DFT results

Formula	Space group	Case	expt.	Functional	Remark	Calculated band gap E$_{g}$ [eV]
ordered AlP$_{0.75}$Sb$_{0.25}$	Amm2, no. 38	-2.4% uniaxial deformation along [100]	-	B3PW91	-	1.12
monoclinic hafnium dioxide	P2$_{1}$/c, no. 14	(110) slab, t$_{film}$ = 7.2 Å	bulk HfO2 (monoclinic, P21/c): band gap = 5.7 eV	HSE06 hybrid DFT	-	5.39
Li$_{2}$CdPbO$_{4}$	I-42m, no. 121	-	-	TASK	-	1.66
Zn$_{3}$Al$_{2}$Te$_{6}$	C2, no. 5	-	-	HSE06 hybrid DFT	-	2.26
HfZrTiSe$_{5}$S	Cm, no. 8	-	-	rev-vdW-DF2	doubtful: the gap is so narrow that the bands may be crossed or inverted	0.06
ordered CaMo$_{0.5}$W$_{0.5}$O$_{4}$	I-4, no. 82	1/1 SL	-	SCAN	-	3.94
MoBr$_{3}$Cl	C2/m, no. 12	-	-	HSE06 hybrid DFT	-	0.17
GaAl7P2As6	Pm	-	-	HSE06 hybrid DFT	-	2.09
KSc(SeO$_{3}$)$_{2}$	P6$_{3}$mc, no. 186	-	KSc(SeO3)2 (Pnma): optical gap = 5.4 eV (298 K, UV-vis diffuse reflectance)	HSE06 hybrid DFT	-	5.82
Pb$_{2}$Ge$_{3}$C	Cm, no. 8	pressurized to 2 GPa	-	r2SCAN meta-GGA	-	0.00
Ba$_{2}$CuN$_{2}$	I4/mmm, no. 139	(100) slab, t$_{film}$ = 8.0 Å	-	DFT-LDA	-	0.00
Cs4HfTe4	I-42m	-	-	r²SCAN+rVV10	-	2.60
La$_{3}$Sb$_{3}$N	C2/m, no. 12	-	-	HSE06 hybrid DFT	-	0.00
CmPtP	P-6m2	-	-	HSE06 hybrid DFT	-	0.00
chalcopyrite cadmium germanium arsenide	I-42d, no. 122	-	band gap = 0.53 eV	HSE06 hybrid DFT	-	0.44
TiV$_{2}$GaC$_{2}$	P6$_{3}$/mmc, no. 194	-	-	r2SCAN meta-GGA	-	0.00
La$_{2}$RhIrP$_{2}$O$_{2}$	P-4m2, no. 115	-	-	r2SCAN meta-GGA	-	0.00
CmHTe	P-6m2, no. 187	-	-	HSE06 hybrid DFT	-	2.19
TiNi$_{2}$Si$_{3}$	I4/mmm, no. 139	(101) slab, t$_{film}$ = 7.3 Å	-	HSE06 hybrid DFT	-	0.00
Sr$_{2}$Pd$_{4}$AgGe$_{3}$	P-4m2, no. 115	-	-	r2SCAN meta-GGA	-	0.00
ZnTe	F-43m	+2.25% biaxial strain in the (111) plane, other dimensions held	unstrained ZnTe (zinc blende, F-43m): band gap = 2.25 eV	DFT-LDA	-	1.02
strontium hydride	P6$_{3}$/mmc, no. 194	-	-	vdW-DF3-opt2	-	1.35
RbCoVSe3	P21/m	-	-	HSE06 hybrid DFT	-	1.09
Na$_{3}$Tl$_{3}$VBr$_{8}$	R-3m, no. 166	-	-	HSE06 hybrid DFT	-	2.96